How well do first-principles methods describe Cs2AgBiCl6 double perovskite (Fm-3m)?

### Lattice constant a
| source | value | notes |
|---|---|---|
| PBE0 | 10.9 Å | calculated |
| PBE+D3 | 10.8 Å | calculated |
| RPBE | 11.28 Å | calculated |
| PBEsol | 10.67 Å | calculated |
| MS2 | 10.81 Å | calculated |
| optB86b-vdW | 10.75 Å | calculated |
| vdW-DF-cx | 10.72 Å | calculated |
| r2SCAN | 10.81 Å | calculated |
| LDA | 10.49 Å | calculated |
| BEEF-vdW | 11.1 Å | calculated |
| B3LYP | 11.1 Å | calculated |
| optB88-vdW | 10.8 Å | calculated |
| revPBE+D3 | 10.87 Å | calculated |
| HSE06 | 10.89 Å | calculated |
| measured | 10.751 Å | single crystal, 293 K, single-crystal X-ray diffraction |

### Highest zone-center phonon (calculated without LO-TO splitting)
| source | value | notes |
|---|---|---|
| PBEsol | 273.8 cm⁻¹ | calculated |
| PBE | 255.2 cm⁻¹ | calculated |
| SevenNet-0+D3(BJ) (machine-learned potential) | 270.6 cm⁻¹ | calculated |
| MACE-MPA-0 (machine-learned potential) | 258.9 cm⁻¹ | calculated |
| r2SCAN | 275.4 cm⁻¹ | calculated |
| r2SCAN+D3(BJ)-ATM | 281.8 cm⁻¹ | calculated |
| HSE06 | 271.8 cm⁻¹ | calculated |
| optB88-vdW | 269.5 cm⁻¹ | calculated |
| r2SCAN+rVV10 | 286 cm⁻¹ | calculated |
| WC | 273.3 cm⁻¹ | calculated |
| measured | 280 cm⁻¹ | single crystal, Raman spectroscopy at 532 nm |
| measured | 282 cm⁻¹ | powder, Raman |

### Band gap
| source | value | notes |
|---|---|---|
| GW (G0W0@r2SCAN) | 3.52 eV | calculated |
| M05-2X | 5.46 eV | calculated |
| HSE06+D3 | 2.80 eV | calculated |
| PBEsol | 1.59 eV | calculated |
| PBE0 | 3.54 eV | calculated |
| MS-B86bl | 2.07 eV | calculated |
| PBE | 1.84 eV | calculated |
| an optimally tuned hybrid with spin-orbit coupling | 3.46 eV | calculated |
| r2SCAN0 | 3.83 eV | calculated |
| LDA | 1.49 eV | calculated |
| mBJ | 2.68 eV | calculated |
| HSE06 | 2.82 eV | calculated |
| r2SCAN+SOC | 1.74 eV | calculated |
| DD-r2SCANH with spin-orbit coupling | 3.31 eV | calculated |
| measured | 2.77 eV | double perovskite |
| measured | 2.5 eV | optical gap, from a Tauc plot for an indirect gap, at an unstated temperature, by diffuse reflectance, on a single crystal |

### C44
| source | value | notes |
|---|---|---|
| PBE | 7.5 GPa | calculated |
| BLYP | 6.9 GPa | calculated |
| HSE06 | 7.8 GPa | calculated |
| BEEF-vdW | 8.1 GPa | calculated |
| SCAN | 9.5 GPa | calculated |
| HSEsol | 8.2 GPa | calculated |
| HSE06+D3 | 8.5 GPa | calculated |
| r2SCAN | 8.7 GPa | calculated |
| revTPSS | 7.5 GPa | calculated |
| LDA | 8.5 GPa | calculated |
| vdW-DF2 | 7.2 GPa | calculated |
| PBEsol | 8.08 GPa | calculated |
| PBE0 | 7.8 GPa | calculated |
| r2SCAN0 | 8.6 GPa | calculated |
| measured | 8.55 GPa | single crystal, 293 K, Brillouin light scattering |